{"formula": "Al4Co2Mn", "sg": "R-3m", "xc": "r2SCAN", "net magnetic moment [μB/atom]": 0.0}
{"formula": "Ga2NiFe", "sg": "P4/mmm", "case": "silicon on the gallium site, substitution level 1/16", "xc": "HSEsol", "density of states within about 0.4 eV of the Fermi level [states/eV per atom]": 0.230}
{"formula": "Ag2Ba2S3", "sg": "C2/m", "xc": "r2SCAN+rVV10", "computed band gap [eV]": 1.6}
{"formula": "CaIr2SiGe", "sg": "I4mm", "case": "+2% biaxial strain in the (100) plane", "xc": "PBEsol", "volume [Å³/atom]": 17}
{"formula": "AlZnCuBa", "sg": "R3m", "xc": "MS2", "volume [Å³/atom]": 24}
{"formula": "Fe2Ir3Zn", "sg": "P4/mmm", "xc": "r2SCAN", "sizes of spin moments (with spin-orbit coupling, Fe) [μB]": 3.44, "net spin moment (with spin-orbit coupling) [μB per formula unit]": 9.17}
{"formula": "Ta4Ti3Ba2O18", "sg": "P21/c", "xc": "HSE06", "computed band gap [eV]": 4.6}
{"formula": "TiFe2Ca3O8", "sg": "P21", "xc": "r2SCAN+U", "computed non-polar reference's band gap [eV]": 1.74}
{"formula": "ordered CrSCl0.5I0.5", "sg": "Pmm2", "xc": "vdW-DF-C09", "net magnetic moment [μB/atom]": 1.0}
{"formula": "CdBeGe2As4", "sg": "I-4", "case": "bromine at an interstitial site", "xc": "r2SCAN, against HSE06's band edges", "defect's donor level, below the conduction-band bottom [eV]": 0.32, "defect's acceptor level, above the valence-band top [eV]": 0.87, "defect's deepest level, from the nearer band edge [eV]": 0.32}
{"formula": "V-ended VB2(0001)/Ir(111) interface", "xc": "r2SCAN+rVV10", "work of separation [J/m²]": 6.22, "work of adhesion (at most twice the metal's surface energy) [J/m²]": 5.81, "contact angle [degrees]": 0, "spacing [Å]": 2.15}
{"formula": "Sn2KI5", "sg": "Fmmm", "xc": "M06-SX", "remark": "doubtful: the cell's symmetry or starting geometry may have kept it from a lower structure", "computed widest gap near the Fermi level [eV]": 2.524, "computed gap between filled and empty levels [eV]": 2.524}
{"formula": "MoMg2O4", "sg": "P4122", "xc": "r2SCAN+U shifted to the HSE06 gap", "computed onset above band gap [eV]": 0.23, "onset of direct absorption at 10 per μm [eV]": 3.97, "direct absorption at 589 nm [per μm]": 1.1, "efficiency of an ideal solar cell 0.5 μm thick by direct absorption [%]": 8.8}
{"formula": "germanium(IV) oxide (GeO2)", "sg": "Pbca", "experiment": "GeO2 (P42/mnm): electronic permittivity = 4.4 (along c); GeO2 (amorphous): refractive index = 1.607 (at 589 nm)", "xc": "PBEsol", "lowest optical phonon at the zone centre (negative if imaginary) [cm⁻¹]": 122.9, "mean electronic relative permittivity": 4.380, "long-wavelength refractive index (mean over directions)": 2.093}
{"formula": "C4H14N2O11S2U", "sg": "C2/c", "xc": "r2SCAN+rVV10", "elastic constant (C44) [GPa]": 14.3, "elastic constant (C55) [GPa]": 17.1, "elastic constant (C66) [GPa]": 11.6, "elastic constant (C15) [GPa]": -7.1, "elastic constant (C25) [GPa]": -4.4, "elastic constant (C35) [GPa]": -20.1}
{"formula": "titanium(IV) oxide-II", "xc": "r2SCAN", "rms displacement along one axis at 298 K (Ti) [Å]": 0.067, "rms displacement along one axis at 298 K (O) [Å]": 0.071}